Calculated properties

According to GGA-PBEsol, Ti₃Zn₂N (P4₁32) has a density of 6.20 g cm⁻³, a decomposition energy (negative if stable) of 53 meV atom⁻¹ and a D(EF) of 1.00 per eV per atom.
At the r2SCAN+U level, Ba4FeTaO8 (Cmmm) shows a net magnetization of 0.00 μB/atom.
According to r2SCAN+U, BaAgCoF₆ (P1) has a distance to the convex hull of 20 meV atom⁻¹ and a density of 5.61 g cm⁻³.
According to r²SCAN, Sc₄Rh₃ (R3̄m) has a per-atom electron population of the occupied Sc(3d) states of 1.8, an occupied Sc 3d band center relative to the Fermi level of -2.10 eV, a per-atom electron population of the occupied Rh(4d) states of 8.5 and an occupied Rh 4d band center relative to the Fermi level of -2.71 eV.
According to r2SCAN+rVV10, A15 Nb₃Si (Pm3̄n) has a density of states N(E) averaged over approximately EF ± 0.2 eV of 1.275 states/eV per atom.
At the r²SCAN level, TaGe2 (P6222) (at 300 K) shows a 3rd-order/2nd-order force ratio in percent for thermal displacements with classical statistics of 14, a 4ph percentage of the scattering rate of heat-carrying modes of 5 and a percentage of lattice thermal conductivity from wave-like tunnelling of 2.
At the HSE level, Ge_Si at the TaSi₂(101̄0)/Si(001) interface (1.12×10¹⁴ per cm²) (remark: an idealized interface; the same calculation in r2SCAN failed its lab check) shows a Schottky barrier height for electrons of 0.57 eV and a SBH for holes of 0.58 eV.
At the r²SCAN level, Fe₆Ge₂N (P4/mmm) shows an intraband plasma frequency of 2.67 eV, a Fermi velocity vF (rms) of 2.64 ×10⁵ m/s, a ρ0 × λ of 20.3 ×10⁻¹⁶ Ω m², a minimum unscreened plasma frequency of 2.20 eV, an ωp,max of 2.87 eV and a ρλ along the most favorable axis of 17.2 ×10⁻¹⁶ Ω m².
According to r²SCAN, Pd₄PtNi₅ (C2/m) has a density of states N(E) averaged over approximately EF ± 0.2 eV of 0.977 states/eV per atom, a spin polarization P close to the Fermi level of -72.26 % and a maximum site-projected spin moment of 0.924 μB.
According to HSE06 + SOC, holes in yttrium iodide (R3̄) has a peak thermoelectric power factor per relaxation time at 300 K for a thermopower magnitude of 100 μV/K or more of 6.5 ×10¹⁰ W/(m K² s).
According to r²SCAN, GaSi₂₂O₄₄(AsO₄) (C2) has a density of 2.79 g cm⁻³, a decomposition energy (negative if stable) of 27 meV atom⁻¹ and an E_coh per atom of 6.28 eV/atom.
At the HISS level, the (110) MnNi₂Zn surface (Fm3̄m) (8.0 Å film) (remark: doubtful) shows a spin polarization P close to the Fermi level of -3.08 %.
At the MACE-MPA-0 (machine-learned potential) level, Be₂C₃ (Pnnm) (remark: doubtful: it relaxed to a cell whose proportions differ from the given one's by over 8%) shows a bulk modulus B of 136 GPa.
According to HSE06 + SOC, the In₀.₀₆₂₅Ga₀.₉₃₇₅As₀.₇₅Sb₀.₂₅/AlAsSb (31.25% Sb) heterojunction, (001) orientation, at the in-plane lattice constant of In₀.₃₇₅Ga₀.₆₂₅As has a barrier height for electrons going from In₀.₀₆₂₅Ga₀.₉₃₇₅As₀.₇₅Sb₀.₂₅ to AlAs₀.₆₈₇₅Sb₀.₃₁₂₅ of 0.463 eV, a barrier height for holes going from In₀.₀₆₂₅Ga₀.₉₃₇₅As₀.₇₅Sb₀.₂₅ to AlAs₀.₆₈₇₅Sb₀.₃₁₂₅ of 0.404 eV, a calculated energy gap of In₀.₀₆₂₅Ga₀.₉₃₇₅As₀.₇₅Sb₀.₂₅ of 0.731 eV and a calculated energy gap of AlAs₀.₆₈₇₅Sb₀.₃₁₂₅ of 1.599 eV.
At the r2SCAN with HSE06 band edges level, the Ca_La defect in La₂MgNiO₆ (R3̄) shows a full width at half maximum of the emission band at 300 K for electron capture at charge 0 of 0.46 eV.
At the r2SCAN+U level, Cu₂NiSiO₅ (C2/m) shows a density of 4.69 g cm⁻³ and a decomposition energy (negative if stable) of 78 meV atom⁻¹.
At the r2SCAN+rVV10 shifted to the HSE06 gap level, Rb₂TaSeCl₅ (I4mm) shows a zero-frequency electronic refractive index of 1.97, an ε_inf of 3.89, an index of refraction at 589 nm of 2.08, a birefringence in the long-wavelength limit of 0.247, an optical birefringence at 589 nm of 0.354 and a constringence of 11.
At the r²SCAN level, Lu₂CoB₆ (Pbam) shows a real part of the dielectric function at 633 nm of 6.8 and an imaginary relative permittivity (2nk) at 633 nm of 16.
According to HSE, Ba₂YMoO₆ (P2₁/c) has a largest absolute integrated magnetization in any Mo atomic sphere of 0.51 μB.
In experiments on YB12 (Fm-3m), the superconducting temperature is 4.7 K. At the anisotropic Eliashberg theory in r2SCAN level, yttrium dodecaboride (Fm3̄m) shows an anisotropic Eliashberg Tc (r2SCAN) of 0.0 K.
At the r²SCAN level, ScCuSi2 (Cmcm) shows an unscreened free-carrier plasma energy ħω_p of 3.40 eV, a smallest principal Drude plasma energy ħω_p of 2.17 eV, a lowest plasmon frequency of 16.95 eV, an absorptance averaged over the solar spectrum in the opaque limit of 40 %, a luminous transmittance of a 10 nm thick film of 20 % and a bandwidth of hyperbolic dispersion of 0.00 eV.
According to r²SCAN, neodymium(III) sulfide (Pnma) (remark: without LO-TO splitting) has an ω_max(Γ) of 327 cm-1.
According to r2SCAN+rVV10, P3221 SiO2(10-10) on I-4 InPS4(100) has a minimum interfacial distance of 2.07 angstrom.
At the r2SCAN+U level, In3VO6 (R-3) shows an E_form of -2.05 eV/atom.
According to RPA@PBEsol, NiAg (Pmma) (no spin) (remark: doubtful: it includes the strain energy of another functional's geometry) has an energy with respect to the ferromagnetically initialized state of 10.26 meV per Ni atom.
At the r²SCAN level, Sr₂IrAl₃ (P6₃/mmc) shows an interband ε2 at 3 eV of 11 and an interband ε2 at 5 eV of 5.7.
According to r2SCAN+rVV10, a-BC:H (33 at.% B, 42 at.% C and 25 at.% H, 2.004 g/cc) (remark: a learned potential made the glass; this method failed its lab check; its conductivities tend to be low) has an Allen-Feldman thermal conductivity at 600 K of 1.77 W/m-K.
At the HSE level, the neutral V_S defect (4-fold site) in Zr₅S₈ (R3̄m) (26-atom cell, Zr-rich) (remark: doubtful: it includes the strain energy of another functional's geometry) shows an energy of formation of 1.03 eV.
Experiment gives SnTe (Fm-3m) a band gap of 0.18 eV (rock salt). According to AM05, rock-salt tin telluride has a calculated electronic band gap of 0.00 eV.
According to r2SCAN+rVV10, hexagonal Hf(101̄1)/brownmillerite Ba₂In₂O₅(100) has a minimum interfacial distance of 1.94 angstrom and a potential step due to the interface dipole of 1.01 eV.
At the GGA-PBEsol level, TiNb4 (C2/m) shows a softest optical mode frequency at q = 0 (negative if unstable) of 92.28 cm-1.
At the HSE06 + SOC level, arsenopyrite-type RuSbS shows an intrinsic S(900 K) along the σ_max axis of 443 μV K⁻¹, a zero-doping Seebeck coefficient at 900 K in the second most conductive principal direction of 548 μV K⁻¹ and a zero-doping Seebeck coefficient at 900 K in the third most conductive principal direction of 177 μV K⁻¹.